Simulation summary

With GGA-PBEsol, we obtain for Li7Pt [Fm-3m] an E_form of -0.14 eV atom⁻¹. Calculations on Fe2O3Pr2Se2 [I4/mmm] with SOGGA (remark: doubtful: it includes the strain energy of another functional's geometry) yield an E_form of -1.89 eV atom⁻¹. With r²SCAN+D4, we obtain for BaMn2Sb2 [I4/mmm] an E_form of -0.76 eV atom⁻¹. Calculations on Br2F4NaSb [P42/m] with r²SCAN yield an E_form of -2.07 eV atom⁻¹. With GGA-PBEsol, we obtain for Cs2PdSe2 [Immm] an E_form of -0.92 eV atom⁻¹. With r²SCAN+rVV10, we obtain for MoTe8TiW2 [Pmm2] an E_form of -0.27 eV atom⁻¹. Calculations on ordered YSi1.5Ge1.5 [C2/m] ((2+2) SL) with r²SCAN yield an E_form of -0.41 eV atom⁻¹. With HSE06, we obtain for gamma′-AlPt3 an E_form of -0.84 eV atom⁻¹. Experimentally, AlPt3 (P4/mbm) has a formation enthalpy of -280 kJ/mol (quoted from the de Boer 1988 and Pretorius 1991 compilations). With r²SCAN+rVV10, we obtain for Cl5In4Tl [I4/m] an E_form of -0.97 eV atom⁻¹. Calculations on Ge4Se3Te [Cmmm] with HSE06 yield an E_form of -0.10 eV atom⁻¹. Calculations on Os4Zr11 [Fm-3m] with r²SCAN yield an E_form of -0.33 eV atom⁻¹. Calculations on BaCl4Pb [P4/mmm] with optB88-vdW yield an E_form of -2.26 eV atom⁻¹. Calculations on KTlSiF6 [P312] with r²SCAN yield an E_form of -3.08 eV atom⁻¹. Calculations on BiSnMoO6 [P42nm] with r²SCAN+U yield an E_form of -1.74 eV atom⁻¹. Calculations on SnGe3C2 [P3m1] with r²SCAN+D3(BJ) (remark: doubtful: it includes the strain energy of another functional's geometry) yield an E_form of 0.61 eV atom⁻¹. With r²SCAN, we obtain for O6Pa2Pr [Immm] an E_form of -3.90 eV atom⁻¹. Calculations on Se2Sn3Te4 [P-3m1] with HSE06+D3(BJ) (remark: doubtful: it includes the strain energy of another functional's geometry) yield an E_form of -0.12 eV atom⁻¹. Calculations on FeGaPdRh [F-43m] with OFR2 yield an E_form of -0.35 eV atom⁻¹. Calculations on PdZr3 [Cmcm] with r²SCAN yield an E_form of -0.34 eV atom⁻¹. Calculations on Hf3MgN4 [Pm-3m] with r²SCAN yield an E_form of -1.83 eV atom⁻¹. Calculations on C20H2O10N20Se18 [P-1] with r²SCAN+D4 yield an E_form of 0.15 eV atom⁻¹. Calculations on tristrontium diantimonide [I-42d] with r²SCAN+rVV10 yield an E_form of -1.24 eV atom⁻¹. With r²SCAN, we obtain for Ca2MnPt3 [R-3m] an E_form of -0.94 eV atom⁻¹. Calculations on Al3LaMn [Pm-3m] with r²SCAN yield an E_form of -0.31 eV atom⁻¹. With r²SCAN+U+rVV10, we obtain for BiCo2GaO5 [P21/c] an E_form of -1.50 eV atom⁻¹. Calculations on fluoro-tremolite Ca2F2Mg5O22Si8 with r²SCAN yield an E_form of -3.20 eV atom⁻¹. Calculations on Na5Cm4Si4O17 [I-4] with r²SCAN yield an E_form of -2.96 eV atom⁻¹. With mBEEF, we obtain for Au2BaCa2 [Cmc21] (remark: doubtful: it includes the strain energy of another functional's geometry) an E_form of -0.70 eV atom⁻¹. Calculations on germanium ditelluride [Pa-3] with vdW-DF3-opt2 yield an E_form of 0.01 eV atom⁻¹. Calculations on MgCd2ZnTe4 [P-42m] with LDA yield an E_form of -0.48 eV atom⁻¹. With r²SCAN+rVV10, we obtain for Pt2GeO6 [C2/m] an E_form of -0.97 eV atom⁻¹. Calculations on Sc5Ga2Si [I4/mcm] with r²SCAN yield an E_form of -0.62 eV atom⁻¹.